Calculated properties

| formula | space group | system | method | remark | result | experimental value |
|---|---|---|---|---|---|---|
| Li2(SH)(SeH) | #26 | - | r²SCAN | - | electron effective mass for density of states calculations 0.64 m_0; effective density of states for electrons at T = 300 K 1.3e+19 cm^-3; CB1–CB2 separation 0.41 eV; m_h 1.0 m_0; effective hole mass for density of states calculations 1.2 m_0; effective density of states at the valence band edge at 300 K 3.2e+19 cm^-3 | - |
| Si7C | #215 | neutral vacancy on the C sublattice, carbon-rich environment | r²SCAN | - | E_f 0.95 eV | - |
| ordered Mg0.5Zn0.5Te | #160 | - | r2SCAN and r2SCAN+rVV10 | signs depend on the cell's orientation | ionic contribution to the clamped EO tensor element r33 -0.06 pm/V; ionic contribution to the clamped EO tensor element r22 -0.03 pm/V; ionic contribution to the clamped EO tensor element r13 0.18 pm/V; ionic contribution to the clamped EO tensor element r51 -0.09 pm/V | - |
| CoRuS4 | #14 | j: 0.44, double counting: fixed, bands: r2scan, kelvin: 600 | r2SCAN+DMFT at 600 K with J = 0.44 eV and a fixed double counting | - | smaller of the magnetic-ion shares of the valence and conduction band edge states in DMFT, taken as 0 when no gap exists or a wide band sets it 0.00 % | - |
| HfNb2Si | Cmcm | - | r²SCAN | - | Hf 5d projected DOS at the Fermi level (states/eV per Hf atom) 0.77; Nb 4d projected DOS at the Fermi level (states/eV per Nb atom) 0.92; Si 3p projected DOS at the Fermi level (states/eV per Si atom) 0.19 | - |
| Ca2H3B5O11 | #5 | - | r2SCAN shifted to the HSE06 gap | - | n (λ = 589 nm, E at 61° to c) 1.61; b-axis refractive index at 589 nm 1.62; refractive index at 589 nm in a direction 24° from the a axis 1.66 | Ca2H3B5O11 (tyretskite, P-1): refractive index 1.67 (at 589 nm, greatest principal value) |
| columbite MgNb2O6 | - | - | DFT-LDA | - | static relative permittivity 20.9 | static permittivity 21 (ceramic, 298 K) |
| La3Ta2N6 | #139 | - | r²SCAN | - | one-dimensional rms displacement of La atoms at 0 K 0.034 angstrom; one-dimensional rms displacement of Ta atoms at 0 K 0.026 angstrom; one-dimensional rms displacement of N atoms at 0 K 0.061 angstrom | - |
| Ca2N | R-3m | - | PBE+D3, Reuss's bound, as under hydrostatic pressure | - | bulk elastic modulus 36 GPa | bulk modulus 48.9 GPa (powder, synchrotron XRD in a diamond anvil cell without pressure medium) |
| Fe2CoP | #82 | - | r²SCAN | - | DOS at E_F 0.62 per eV per atom | - |
| cubic Laves phase GdFe2 | - | - | r²SCAN | - | E_f 0.00 eV atom⁻¹ | formation enthalpy -34.79 kJ/mol (298 K, solution calorimetry in molten Al) |
| C11H11N3O2S | #2 | - | HSE | - | calculated lowest direct bandgap 4.35 eV; bandgap calculated with spin–orbit coupling (SOC) 4.24 eV | - |
| La2Ag4Zn3Ga | P-4m2 | - | r²SCAN | - | plasma frequency 3.93 eV; √⟨v_F²⟩ 4.23 ×10⁵ m/s; product of resistivity and mean free path 14.6 ×10⁻¹⁶ Ω m²; smallest principal plasma frequency 2.99 eV; largest principal value of ω_p 4.32 eV; product of resistivity and electron mean free path along the most favourable axis 11.9 ×10⁻¹⁶ Ω m² | - |
| tetradymite (Bi2Te2S) | R-3m | electrons | r2SCAN+SOC | The undoped crystal's own electrons and holes change the coefficient by 10 μV/K or more up to 10¹⁸ per cm³ at 300 K, up to 10¹⁹ at 600 K and up to 10¹⁹ at 900 K, and the second set's often at heavier doping and lower temperature too. Those values hang on the gap, and on giving electrons and holes the same relaxation time. r2SCAN usually makes a gap too narrow. HSE06 gives these bands a gap of 0.18 eV | S at carrier concentration 1e+19 cm⁻³ and T = 900 K -97 uV/K; S at carrier concentration 1e+20 cm⁻³ and T = 900 K -119 uV/K | - |
| ZnTe | #148 | - | HSE | - | calculated E_g 2.59 eV | ZnTe (F-43m): band gap 2.26 eV (298 K) |
| YZr2InN | #123 | - | r²SCAN | - | elastic stiffness constant C11 194 GPa; elastic stiffness constant C12 131 GPa; elastic stiffness constant C13 73.7 GPa; elastic stiffness constant C33 183 GPa; elastic stiffness constant C44 59.4 GPa; elastic stiffness constant C66 42.6 GPa | - |
| Pd8PtTe2 | #12 | - | r²SCAN | - | reflectivity at 450 nm 59 %; reflectivity at 550 nm 61 %; reflectivity at 633 nm 63 %; reflectivity at 650 nm 64 % | - |
| CaI2/ZrSe2 heterobilayer | - | - | r2SCAN+rVV10 with HSE06 band edges | this method failed a lab check: barrier for holes | valence band offset ΔE_v (positive if lower in CaI2) 1.12 eV | - |
| C54 TiGe2 | #70 | - | r²SCAN | - | bulk elastic modulus 122 GPa | - |
| MgMoPd6 | #123 | - | r²SCAN | - | V_zz(Mg) 0.29 ×10²¹ V/m²; EFG asymmetry parameter η at the Mg site 0.00; abs(C_Q) for Mg 1.39 MHz; highest Mg NQR frequency 0.418 MHz; V_zz(Mo) 1.43 ×10²¹ V/m²; EFG asymmetry parameter η at the Mo site 0.00 | - |
| Zr2Ta3Rh | P63/mmc | - | r²SCAN | - | interband ε_2 at 3 eV 15; interband ε_2 at 5 eV 10 | - |
| CuCrSbO6 | #102 | - | r2SCAN+U | - | net magnetic moment μ 0.00 μB per atom | - |
| Li7TaO6 | #146 | vacancy on the Li sublattice, site 9b, x/a = 0.02, y/b = 0.73, z/c = 0.56 | HSE | further charges may be stable | charge-state transition level (0/-1) referenced to the VBM 0.81 eV; charge-state transition level (0/-1) under the CBM 5.29 eV | - |
| YFeSi2 | #11 | - | r²SCAN | With all its spins parallel, the crystal lies 401 meV per spin above this order in r2SCAN, which is far more than in the model. So its spins don't follow the model, and none of these values can be relied on | T_CW -168 K | - |
| AuTlBr4 | C2/m | -1.5% biaxial strain in the (010) plane | rVV10 | - | lowest Γ-point phonon frequency excluding acoustic modes (imaginary reported as negative) 37.31 cm^-1 | - |
| TiPd5Al | #123 | - | r²SCAN | - | mean Bader charge on titanium atoms 1.59 e; mean Bader charge on palladium atoms -0.72 e; mean Bader charge on aluminum atoms 1.99 e | - |
| Ti3GaN2 | #194 | at a pressure of 10 GPa | HSE | - | calculated E_g 0.00 eV | - |
| I4/m Ti4O5(101) on I-42d CuBS2(101) | - | - | r2SCAN+rVV10 with HSE06 band edges | this method failed a lab check: a barrier's change between two metals on one substrate | Schottky barrier height for electrons 1.61 eV; Schottky barrier height for holes 1.13 eV | - |
| Sr4SnTe5 | I4/mmm | - | r2SCAN+rVV10 | - | energy above the ground-state hull 20 meV per atom; energy of cohesion 4.05 eV atom⁻¹; crystallographic density D_x 5.09 g/cm³; spin-orbit-corrected formation energy per atom -1.659 eV atom⁻¹ | - |
| (110) Sc5Co4Sn surface | #123 | thickness t = 6.5 Å | r²SCAN | doubtful | surface energy 1.60 J m-2 | - |
| ZrCuSiAs-type LaZnAsO | #129 | F substituting for O, defect formation energy minimized over growth conditions | r2SCAN with HSE06 band edges | further charges may be stable | formation energy (charge +1, Fermi level at VBM) -0.91 eV | - |
| HfO2 | - | Ti migration by the interstitial mechanism, monoclinic, charge +2 | HSE | If the spin changes on the way, to 2 unpaired electrons, the barrier in r2SCAN could be as low as 2.66 eV; If the spin changes on the way, to 2 unpaired electrons, the barrier in HSE06 could be as low as 2.61 eV; this method missed its lab check | barrier height for migration in the [1 0 1] direction 2.83 eV | - |